DFT results

## monoclinic Dy2O3 [C2/m, no. 12]
r2SCAN meta-GGA results
volume: 14 Å³ per atom
experimental value: Dy2O3 (Ia-3): volume = 15.01 Å³/atom (diffraction)

## monoclinic AgSeO4 [C2/c, no. 15]
r2SCAN meta-GGA results
Curie temperature: 29 K
mean field temperature: 39 K
Curie Weiss temperature: 39 K
magnon bandwidth: 36 meV
spin wave stiffness: 80 meV Å²
exchange stiffness: 0.34 pJ/m